{"compound": "Ag", "method": "DFT-LDA", "atomic volume [Å³/atom]": 16.1, "observed": "volume = 17.06 Å³/atom (diffraction)"}
{"compound": "threefold-coordinated oxygen vacancy adjacent to Zr in HfO2 at Δμ(O) = −3 eV", "method": "VASP (PBEsol, Makov-Payne)", "trap depth of the first electron [eV]": 1.53, "defect relaxation energy for the first captured electron [eV]": 1.06, "optical trap energy of the first electron [eV]": 2.59, "effective correlation energy U [eV]": 0.504, "binding energy Eb [eV]": 0.0317}